At the r2SCAN+D3(BJ) level, NbS2F2 in P-1 shows a V/N of 16.6 Å³ per atom.
According to r²SCAN, CaSr3 in Pm-3m has a V/N of 53.2 Å³ per atom.
At the MACE-MPA-0 (machine-learned potential) level, CuNb7 in P4/mmm shows a V/N of 17.5 Å³ per atom.
According to r2SCAN+U, PuCoTlCl6 in Cc has a V/N of 30.8 Å³ per atom.
According to r²SCAN, Al3BNP3 in Cm has a V/N of 15.6 Å³ per atom.
When CaGa2O4 (P21/c) is measured, the volume is 13.29 Å³/atom (diffraction). According to PBEsol, CaGa2O4 in Fd-3m has a V/N of 11.8 Å³ per atom.
According to r2SCAN+U, PuLiKO3 in P21/m has a V/N of 16.0 Å³ per atom.
Measurements on C20H20F6O4PS12 (P-1) at ambient pressure find a volume of 12.20 Å³/atom (293 K, diffraction). According to r2SCAN+D3(BJ), C20H20F6O4PS12 in P-1 (at 6 GPa) has a V/N of 9.5 Å³ per atom.
At the r²SCAN level, Pd4Mg7Ca3 in C2/m shows a V/N of 21.9 Å³ per atom.
In experiments on Mn4Be3Si3O12S (P-43n), the volume is 12.14 Å³/atom (diffraction). At the PBEsol, at 300 K with vibrations, on the crystal relaxed again in that level, helvine (Mn4Be3Si3O12S) shows a V/N of 12.2 Å³ per atom.
In experiments on Zn3Sb4O6F6 (I-43m), the volume is 14.14 Å³/atom (293 K, diffraction). At the r²SCAN level, Zn3Sb4O6F6 in I-43m shows a V/N of 14.3 Å³ per atom.
At the r2SCAN+rVV10 level, AlSc6N7 in Immm shows a V/N of 10.9 Å³ per atom.
At the HSE06 level, Al3YSc4N8 in R3m shows a V/N of 10.5 Å³ per atom.
Measurements on TiLaKO4 (P4/nmm) find a volume of 14.20 Å³/atom (298 K, diffraction). According to HSE06, TiLaKO4 in P4/nmm has a V/N of 14.2 Å³ per atom.
Measurements on ZnS (16-layer polytype, P63mc) at ambient pressure find a volume of 19.78 Å³/atom (diffraction). At the Stillinger-Weber (force field) level, ZnS in P63mc (at 5 GPa) shows a V/N of 18.9 Å³ per atom.
According to PBEsol, Co2ZrGe2 in I4/mmm (+0.8% biaxial strain in the (110) plane) has a V/N of 14.3 Å³ per atom.
At the r2SCAN+rVV10 level, YSr2Se3 in P-3m1 shows a V/N of 27.6 Å³ per atom.
At the r²SCAN level, InB5P3Sb3 in P3m1 shows a V/N of 17.2 Å³ per atom.
At the HSE06 level, Ta8Ag in I4/mmm shows a V/N of 18.0 Å³ per atom.
In the lab, InTeBr (P21/c) shows a volume of 34.31 Å³/atom (diffraction). At the r2SCAN+rVV10 level, InTeBr in P21/c shows a V/N of 34.7 Å³ per atom.
At the r2SCAN+SOC level, TaSi3CGe3 in R3m shows a V/N of 18.8 Å³ per atom.
According to r²SCAN, ZrHfC in P3m1 has a V/N of 17.0 Å³ per atom.
According to r²SCAN, Al2GaPd4La in R-3m has a V/N of 17.8 Å³ per atom.
At the r2SCAN+rVV10 level, BaThAs2 in R-3m shows a V/N of 31.6 Å³ per atom.
At the r²SCAN level, AlPdYb in Pnma shows a V/N of 19.6 Å³ per atom.
At the r2SCAN+rVV10 level, InSbCl6 in P3 shows a V/N of 28.1 Å³ per atom.
At the MACE-MPA-0 (machine-learned potential) level, Ga2SbS4 in I4/m (+2.4% biaxial strain in the (001) plane) shows a V/N of 26.7 Å³ per atom.
At the r²SCAN level, Al2PtFe in Fm-3m shows a V/N of 13.2 Å³ per atom.
At the r²SCAN level, Sn6Si3Ge in Imm2 shows a V/N of 28.9 Å³ per atom.
In experiments on Mn2AlB2 (Cmmm), the volume is 9.35 Å³/atom (diffraction). According to HSE06, Mn2AlB2 MAB phase in Cmmm has a V/N of 8.8 Å³ per atom.
At the r²SCAN level, Pd3B2 in Pbcn (no spin) shows a V/N of 11.9 Å³ per atom.
According to r2SCAN+U, a random alloy of Ca0.875Sr0.125V4O9 in P4/n has a V/N of 12.4 Å³ per atom.